At the Boltzmann equation in r2SCAN+rVV10 level, CaSn4Te5 in I4/mmm shows an off-diagonal share of the lattice thermal conductivity at room temperature from r2SCAN Boltzmann transport of 19.38 %, a lattice thermal conductivity anisotropy κ_max/κ_min at room temperature (dispersion-corrected r2SCAN) of 2.06, a vdW-corrected r2SCAN phonon thermal conductivity κ_ph in the direction of poorest heat conduction at room temperature of 0.84 W/(m K), a r2SCAN+vdW average phonon linewidth-to-frequency ratio at room temperature of 6.6 % and an average lattice thermal conductivity at room temperature from the Boltzmann transport equation with r2SCAN of 1.43 W/(m K). According to Boltzmann equation in r2SCAN+rVV10, Bi2Te3 in R-3m (remark: relaxed again to a volume 8% larger than its try's) has an off-diagonal share of the lattice thermal conductivity at room temperature from r2SCAN Boltzmann transport of 5.01 %, a ratio of κ_L in the most conductive direction to that in the least conductive at room temperature (Boltzmann transport, r²SCAN) of 2.93, a κ_lat along the lowest-conductivity axis (T = 300 K, BTE, r²SCAN) of 0.75 W/(m K), a r2SCAN Boltzmann-equation mean phonon linewidth relative to frequency at room temperature of 2.10 % and a r²SCAN+rVV10 κ_l,avg at room temperature of 1.72 W/(m K). As measured, it has a thermal conductivity of 1.6 W/(m K) (300 K). At the Boltzmann equation in r2SCAN level, LiGe2N3 in Cmc2_1 shows an off-diagonal share of the lattice thermal conductivity at room temperature from r2SCAN Boltzmann transport of 0.35 %, a ratio of κ_L in the most conductive direction to that in the least conductive at room temperature (Boltzmann transport, r²SCAN) of 1.47, a κ_lat along the lowest-conductivity axis (T = 300 K, BTE, r²SCAN) of 42.02 W/(m K), a r2SCAN Boltzmann-equation mean phonon linewidth relative to frequency at room temperature of 0.44 % and a directionally averaged lattice contribution to the thermal conductivity at room temperature (DFT, r2SCAN) of 52.5 W/(m K). At the Boltzmann equation in r2SCAN+rVV10 level, Sb8Te9 in R-3m shows an off-diagonal share of the lattice thermal conductivity at room temperature from r2SCAN Boltzmann transport of 19.98 % and a r2SCAN+vdW average phonon linewidth-to-frequency ratio at room temperature of 3.0 %.